Formula  Space group  System  Method  Remark  Result  expt.
InAlPAs  Pmm2  on the lattice of InGaPAs  GGA-PBEsol  without LO-TO splitting  highest phonon wavenumber at q = 0 (without LO–TO splitting) 408 cm-1  -
RuAsTe  P21/c  Br_{Te}, in the growth that favours it most  r²SCAN with HSE06 band edges  further charges may be stable  formation energy with the Fermi level at midgap 1.01 eV  -
PtNi3Si8  Pm-3m  -  MACE-MPA-0 (machine-learned potential)  -  isotropic shear modulus μ (Hill approximation) 35.71 GPa; aggregate Young's modulus Y (VRH) 99.01 GPa; ω_max(Γ) of the simulation cell 330.7 cm-1; E_mix (ref. NiSi2 and PtSi2, both Fm-3m) 12.07 meV/atom; Poisson's ratio (Hill) 0.387; polycrystalline P-wave velocity 5.771 km/s  -
MnMgY2O6  C2/m  -  r²SCAN+U shifted to the HSE06 gap  -  real part of the refractive index for E ∥ b at 589 nm 2.17; refractive index at 589 nm nearly normal to the bc plane 2.19; refractive index n for 589 nm light polarised at 8° to the c axis 2.21  -
Sr2FeO3I  P4/nmm  -  r²SCAN+U+rVV10  -  distance to the convex hull 0.0 meV/atom; calculated density 5.24 g/cm^3; formation energy per atom including spin-orbit coupling -2.450 eV/atom  -
K2AuPO4  P21/m  -  r²SCAN  -  O 2p electron count per atom (filled states) 5.1; normalized first moment of the occupied O 2p projected density of states about the VBM -4.29 eV  -
ordered GeSe0.5S0.5  Pmc21  -  HSE  -  calculated minimum vertical gap between the valence and conduction bands 1.61 eV; calculated band-gap energy (incl. SOC) 1.54 eV  GeSe0.5S0.5 (alloy, Pnma): smallest direct gap = 1.38 eV (polarised absorption and photoreflectance), band gap = 1.38 eV (polarised absorption and photoreflectance)
C14H21NO  P21  -  r²SCAN+rVV10 shifted to the HSE06 gap  -  direct absorption edge (α = 1 μm⁻¹) 3.83 eV; calculated energy difference ΔE (absorption onset minus band gap) 0.01 eV; direct absorption edge (α = 10 μm⁻¹) 5.04 eV; α_direct at λ = 589 nm 0.00 per μm; ideal solar cell efficiency for a 0.5 μm thick absorber with direct absorption only 0.2 %  -
Sr4NiPtZn2N2  I4/mmm  -  r²SCAN  -  calculated density 5.809 g/cm^3; average nearest-neighbour interatomic distance 2.465 Å; lattice parameter along the a axis 7.661 Å; unit cell dimension c 7.434 Å; average distance d_avg from Ni to the 2 nearest atoms 1.762 Å; average distance d_avg from Pt to the 2 nearest atoms 1.955 Å  -
ZnCu2SiTe2S2  C2  -  HSE06 with spin–orbit coupling  -  Seebeck coefficient at zero doping and 900 K with 1/τ(E) ∝ DOS(E) -855 μV K⁻¹  -
Y2Sc4SiS5  C2/m  -  r²SCAN  -  K_0 94 GPa  -
Pb4HgPd3Na(0001)  P6/mmm  -  r²SCAN  -  work function φ 3.41 eV  -
Al3RuHf2  P63/mmc  -  SevenNet-0 (machine-learned potential)  -  stiffness matrix element C44 34.46 GPa; Poisson's ratio (Hill) 0.382; polycrystalline P-wave velocity 4.857 km/s; polycrystalline transverse sound velocity 2.124 km/s; Debye temperature from elastic constants 278.7 K  -
ordered Cd0.5Zn0.5Se2C2N2  I-4  -  r²SCAN  -  distance to the convex hull 346 meV/atom; cohesive energy (E_coh) 4.34 eV/atom; calculated density 3.21 g/cm^3  density = 3.338 g/cm³ (tetragonal, single crystal, X-ray density)
Y2Ir3PdGa4  P-4m2  -  r²SCAN  -  rigidity modulus 30.7 GPa; tensile modulus 86.1 GPa; Poisson's ratio 0.40; calculated density 10.5 g/cm^3; modulus of hydrostatic compression 148 GPa; elastic anisotropy index Aᵁ 0.37  -
C9H4Cl3IO  P-1  -  r²SCAN with spin–orbit coupling  -  energy separation of the spin-split valence bands 0.00 meV; α (VB spin splitting) 0.00 eV Å; magnitude of the conduction-band spin splitting 0.00 meV; CB spin-splitting coefficient α 0.00 eV Å  -